GeS2Sn (Pmc2_1) (for T = 300 K) was studied in r²SCAN+rVV10, where its lattice contribution to the thermal conductivity parallel to a equals 4.5 W/m·K, its lattice thermal conductivity along the b axis equals 1.8 W/m·K and its lattice thermal conductivity along the c axis equals 1.4 W/m·K.

Within r²SCAN+U, Ruddlesden-Popper Fe2O6Sr3 (for T = 600 K) is found to have a phonon thermal conductivity of 2.7 W/m·K, a κL (isotopically pure) of 2.7 W/m·K, a lattice thermal conductivity of a polycrystal with 100 nm grains of 2.3 W/m·K, a phonon thermal diffusivity of 0.94 mm²/s, a heat capacity at constant volume (Cv) of 2.85 MJ/(m³ K) and a mode-heat-capacity-weighted average anharmonic linewidth as a percentage of frequency of 6.6.

When PtS2 (P-3m1) is measured, the thermal conductivity is 85.6 W/(m K) (film, 4 nm, in the basal plane, 295 K, optothermal Raman). Within r²SCAN+rVV10, 1T-PtS2 (for T = 300 K) is found to have a phonon thermal conductivity of 86 W/m·K, a κL (isotopically pure) of 88 W/m·K, a lattice thermal conductivity of a polycrystal with 100 nm grains of 29 W/m·K, a phonon thermal diffusivity of 44 mm²/s, a heat capacity at constant volume (Cv) of 1.94 MJ/(m³ K) and a mode-heat-capacity-weighted average anharmonic linewidth as a percentage of frequency of 0.27.

CGa2Mo2 (P6_3/mmc) (for T = 600 K) was studied in r2SCAN (remark: metallic, and in good metals electrons carry most of the heat; by r2SCAN, their part is 27 W/(m K) at 300 K; the lattice part leaves out scattering by electrons, so may be too high), where its lattice contribution to the thermal conductivity parallel to a equals 4.3 W/m·K, its lattice thermal conductivity along the b axis equals 4.3 W/m·K and its lattice thermal conductivity along the c axis equals 3.3 W/m·K.

Within r2SCAN, Mg2SnO4 (Pbam) (at 600 K) is found to have a lattice contribution to the thermal conductivity parallel to a of 4.5 W/m·K, a lattice thermal conductivity along the b axis of 4.3 W/m·K and a lattice thermal conductivity along the c axis of 6.3 W/m·K.

Within r²SCAN+rVV10, InGa4Sb5 (R3m) (at 600 K) is found to have a phonon thermal conductivity of 6.2 W/m·K, a κL (isotopically pure) of 6.2 W/m·K, a lattice thermal conductivity of a polycrystal with 100 nm grains of 3.5 W/m·K, a phonon thermal diffusivity of 4.5 mm²/s, a heat capacity at constant volume (Cv) of 1.38 MJ/(m³ K) and a mode-heat-capacity-weighted average anharmonic linewidth as a percentage of frequency of 1.6.

In2SiTe (I-42d) (for T = 300 K) was studied in r²SCAN+rVV10, where its lattice contribution to the thermal conductivity parallel to a equals 6.5 W/m·K, its lattice thermal conductivity along the b axis equals 6.5 W/m·K and its lattice thermal conductivity along the c axis equals 5.4 W/m·K.

Cl3La3O6U (P6_3/m) (for T = 600 K) was studied in r2SCAN, where its lattice contribution to the thermal conductivity parallel to a equals 0.77 W/m·K, its lattice thermal conductivity along the b axis equals 0.77 W/m·K and its lattice thermal conductivity along the c axis equals 1.7 W/m·K.

Within r²SCAN+rVV10, Se3SnSr (Pnma) (for T = 300 K) is found to have a lattice contribution to the thermal conductivity parallel to a of 1.3 W/m·K, a lattice thermal conductivity along the b axis of 2.7 W/m·K and a lattice thermal conductivity along the c axis of 1.1 W/m·K.

CoMnO6Sc2 (P2_1/c) (for T = 600 K) was studied in r²SCAN+U, where its lattice contribution to the thermal conductivity parallel to a equals 2.7 W/m·K, its lattice thermal conductivity along the b axis equals 2.8 W/m·K and its lattice thermal conductivity along the c axis equals 2.4 W/m·K.

As2Co2CuO8 (P-1) (for T = 600 K) was studied in r²SCAN+U, where its lattice contribution to the thermal conductivity parallel to a equals 4.4 W/m·K, its lattice thermal conductivity along the b axis equals 3.7 W/m·K and its lattice thermal conductivity along the c axis equals 3.2 W/m·K.

Within r²SCAN+U, FeIn2O8Pu (Cmmm) (for T = 300 K) is found to have a lattice contribution to the thermal conductivity parallel to a of 8.8 W/m·K, a lattice thermal conductivity along the b axis of 4.0 W/m·K and a lattice thermal conductivity along the c axis of 6.4 W/m·K.

CuLa2O6Rh (R-3) (for T = 300 K) was studied in r2SCAN, where its phonon thermal conductivity equals 1.8 W/m·K, its κL (isotopically pure) equals 1.8 W/m·K, its lattice thermal conductivity of a polycrystal with 100 nm grains equals 1.6 W/m·K, its phonon thermal diffusivity equals 0.63 mm²/s, its heat capacity at constant volume (Cv) equals 2.84 MJ/(m³ K) and its mode-heat-capacity-weighted average anharmonic linewidth as a percentage of frequency equals 6.6.

Se3UV (Pnma) (for T = 600 K) was studied in r2SCAN, where its lattice contribution to the thermal conductivity parallel to a equals 1.1 W/m·K, its lattice thermal conductivity along the b axis equals 0.93 W/m·K and its lattice thermal conductivity along the c axis equals 0.74 W/m·K.

Within r2SCAN, olivine-type GeMg2S4 (for T = 600 K) is found to have a phonon thermal conductivity of 2.2 W/m·K, a κL (isotopically pure) of 2.2 W/m·K, a lattice thermal conductivity of a polycrystal with 100 nm grains of 1.8 W/m·K, a phonon thermal diffusivity of 1.1 mm²/s, a heat capacity at constant volume (Cv) of 1.95 MJ/(m³ K) and a mode-heat-capacity-weighted average anharmonic linewidth as a percentage of frequency of 4.1.

Within r2SCAN, BBa3O3P (P6_3/mmc) (for T = 300 K) is found to have a lattice contribution to the thermal conductivity parallel to a of 1.9 W/m·K, a lattice thermal conductivity along the b axis of 1.9 W/m·K and a lattice thermal conductivity along the c axis of 1.5 W/m·K.

Within r²SCAN+rVV10, Zr2Se3S3 (Pm) (at 600 K) is found to have a phonon thermal conductivity of 3.8 W/m·K, a κL (isotopically pure) of 3.8 W/m·K, a lattice thermal conductivity of a polycrystal with 100 nm grains of 2.6 W/m·K, a phonon thermal diffusivity of 2.1 mm²/s, a heat capacity at constant volume (Cv) of 1.77 MJ/(m³ K) and a mode-heat-capacity-weighted average anharmonic linewidth as a percentage of frequency of 2.7.

AgCd2GaS4 (I-42m) (for T = 300 K) was studied in r2SCAN, where its phonon thermal conductivity equals 2.3 W/m·K, its κL (isotopically pure) equals 2.3 W/m·K, its lattice thermal conductivity of a polycrystal with 100 nm grains equals 1.3 W/m·K, its phonon thermal diffusivity equals 1.4 mm²/s, its heat capacity at constant volume (Cv) equals 1.63 MJ/(m³ K) and its mode-heat-capacity-weighted average anharmonic linewidth as a percentage of frequency equals 2.1.

Ca2F6Pd (Cmce) (for T = 300 K) was studied in r2SCAN, where its lattice contribution to the thermal conductivity parallel to a equals 3.5 W/m·K, its lattice thermal conductivity along the b axis equals 4.2 W/m·K and its lattice thermal conductivity along the c axis equals 4.1 W/m·K.

Within r²SCAN+rVV10, Ba2Bi2O2S3 (C2/m) (for T = 300 K) is found to have a phonon thermal conductivity of 1.9 W/m·K, a κL (isotopically pure) of 1.9 W/m·K, a lattice thermal conductivity of a polycrystal with 100 nm grains of 1.5 W/m·K, a phonon thermal diffusivity of 1.2 mm²/s, a heat capacity at constant volume (Cv) of 1.56 MJ/(m³ K) and a mode-heat-capacity-weighted average anharmonic linewidth as a percentage of frequency of 3.7.

Within r2SCAN, MgRuSbO6 (P42nm) (at 300 K) is found to have a phonon thermal conductivity of 22 W/m·K, a κL (isotopically pure) of 22 W/m·K, a lattice thermal conductivity of a polycrystal with 100 nm grains of 11 W/m·K, a phonon thermal diffusivity of 7.9 mm²/s, a heat capacity at constant volume (Cv) of 2.74 MJ/(m³ K) and a mode-heat-capacity-weighted average anharmonic linewidth as a percentage of frequency of 0.94.

Within r2SCAN, Co2GaSbTa2 (I-42d) (for T = 600 K) is found to have a phonon thermal conductivity of 7.7 W/m·K, a κL (isotopically pure) of 7.7 W/m·K, a lattice thermal conductivity of a polycrystal with 100 nm grains of 5.1 W/m·K, a phonon thermal diffusivity of 3.1 mm²/s, a heat capacity at constant volume (Cv) of 2.49 MJ/(m³ K) and a mode-heat-capacity-weighted average anharmonic linewidth as a percentage of frequency of 1.0.

Within r2SCAN, AuF6Rh (R-3) (for T = 300 K) is found to have a lattice contribution to the thermal conductivity parallel to a of 5.4 W/m·K, a lattice thermal conductivity along the b axis of 5.4 W/m·K and a lattice thermal conductivity along the c axis of 7.4 W/m·K.

La6CrGe2S14 (P1) (at 600 K) was studied in r2SCAN, where its lattice contribution to the thermal conductivity parallel to a equals 0.88 W/m·K, its lattice thermal conductivity along the b axis equals 0.80 W/m·K and its lattice thermal conductivity along the c axis equals 0.80 W/m·K.

AgLuSe2 (P2_12_12_1) (for T = 300 K) was studied in r2SCAN, where its lattice contribution to the thermal conductivity parallel to a equals 0.85 W/m·K, its lattice thermal conductivity along the b axis equals 0.76 W/m·K and its lattice thermal conductivity along the c axis equals 0.91 W/m·K.

Within r2SCAN, BaO5Ti2 (Pnma) (for T = 600 K) is found to have a phonon thermal conductivity of 2.4 W/m·K, a κL (isotopically pure) of 2.4 W/m·K, a lattice thermal conductivity of a polycrystal with 100 nm grains of 2.1 W/m·K, a phonon thermal diffusivity of 0.85 mm²/s, a heat capacity at constant volume (Cv) of 2.78 MJ/(m³ K) and a mode-heat-capacity-weighted average anharmonic linewidth as a percentage of frequency of 5.4.

Ni2O4Zn (I4_1/a) (for T = 300 K) was studied in r²SCAN+U, where its lattice contribution to the thermal conductivity parallel to a equals 22 W/m·K, its lattice thermal conductivity along the b axis equals 22 W/m·K and its lattice thermal conductivity along the c axis equals 23 W/m·K.

Within r2SCAN, GdInO3 (P63cm) (at 600 K) is found to have a phonon thermal conductivity of 5.8 W/m·K, a κL (isotopically pure) of 5.9 W/m·K, a lattice thermal conductivity of a polycrystal with 100 nm grains of 3.7 W/m·K, a phonon thermal diffusivity of 2.1 mm²/s, a heat capacity at constant volume (Cv) of 2.72 MJ/(m³ K) and a mode-heat-capacity-weighted average anharmonic linewidth as a percentage of frequency of 4.3.

Within r2SCAN, AlIrLaO6 (P-31c) (for T = 300 K) is found to have a lattice contribution to the thermal conductivity parallel to a of 5.1 W/m·K, a lattice thermal conductivity along the b axis of 5.1 W/m·K and a lattice thermal conductivity along the c axis of 4.2 W/m·K.

Si4Ti5 (Pnma) (for T = 300 K) was studied in r2SCAN (remark: metallic, and in good metals electrons carry most of the heat; the lattice part leaves out scattering by electrons, so may be too high), where its phonon thermal conductivity equals 9.6 W/m·K, its κL (isotopically pure) equals 9.9 W/m·K, its lattice thermal conductivity of a polycrystal with 100 nm grains equals 6.1 W/m·K, its phonon thermal diffusivity equals 4.1 mm²/s, its heat capacity at constant volume (Cv) equals 2.34 MJ/(m³ K) and its mode-heat-capacity-weighted average anharmonic linewidth as a percentage of frequency equals 0.47.

Within r²SCAN+rVV10, Ga2PSb (P-4m2) (for T = 300 K) is found to have a phonon thermal conductivity of 29 W/m·K, a κL (isotopically pure) of 29 W/m·K, a lattice thermal conductivity of a polycrystal with 100 nm grains of 10 W/m·K, a phonon thermal diffusivity of 18 mm²/s, a heat capacity at constant volume (Cv) of 1.58 MJ/(m³ K) and a mode-heat-capacity-weighted average anharmonic linewidth as a percentage of frequency of 0.73.

D022 Pd3V (I4/mmm) (for T = 300 K) was studied in r2SCAN (remark: metallic, and in good metals electrons carry most of the heat; the lattice part leaves out scattering by electrons, so may be too high), where its lattice contribution to the thermal conductivity parallel to a equals 6.5 W/m·K, its lattice thermal conductivity along the b axis equals 6.5 W/m·K and its lattice thermal conductivity along the c axis equals 6.8 W/m·K.